DFT results

We ran DFT-PBEsol on tetragonal ordered Sc0.5In0.5N (P-4m2, #115) (-2% (001) biaxial strain) and found that its out-of-plane strain ε_⊥ for the (001) orientation is 2.829 %.
When monoclinic O8P2ThYb (Pc, #7) (temperature: 300) is calculated with DFT-r2SCAN, the maximum directional lattice thermal conductivity at 300 K from the Boltzmann transport equation with r2SCAN is 2.69 W/(m·K), the mean κ_lat at 300 K with no phonon–isotope scattering (r2SCAN phonon BTE) is 2.27 W/(m·K), the four-phonon (4ph) share of scattering among the phonons responsible for heat transport at 300 K from the Peierls–Boltzmann equation in r2SCAN is 8 %, the phonon mean-free-path at a normalised accumulated thermal conductivity of 0.5 at 300 K (Peierls–Boltzmann equation, r²SCAN) is 24.6 nm, the κ_lat along the a axis at 300 K from the phonon Boltzmann equation in r2SCAN is 1.87 W/(m·K) and the r2SCAN lattice thermal conductivity κ_L in the b direction at 300 K from the phonon Boltzmann equation is 2.25 W/(m·K).
We ran DFT-PBE on monoclinic copper thiochromite (CuCr2S4) (C2/m, #12) (remark: not the ground state) and found that its mean density of states in a window of roughly ±0.2 eV centred on E_F is 0.483 states/eV per atom, its degree of spin polarisation around E_F is -28.28 %, its largest atomic spin magnetic moment is 1.241 μ_B and its E − E(I41/amd) is 137.7 meV per atom.
Measurements on W0.5Mo0.5S2 (alloy, P63/mmc) find a band gap of 1.4 eV (photoluminescence at ambient conditions). When hexagonal ordered W0.5Mo0.5S2 (P-6m2, #187) is calculated with DFT-HSE06, the calculated band gap E_g is 1.61 eV.
We ran DFT-r2SCAN on Pt3Al5Si (P4/nmm) and found that its atomic volume is 16.9 Å^3/atom.
We ran DFT-HSE06 on tetragonal I2ORb4 (I4/mmm, #139) and found that its calculated E_g (direct) is 1.99 eV.
When hexagonal HHf2Ir3Zr3 (P63/mcm, #193) is calculated with DFT-r2SCAN, the magnetic moment per atom is 0.00 μB/atom.
When Mg2MnH7 (P-421m) is calculated with DFT-r2SCAN, the density is 2.52 g/cm^3, the formation energy with respect to competing phases is -2 meV per atom and the cohesive energy per atom is 2.51 eV/atom.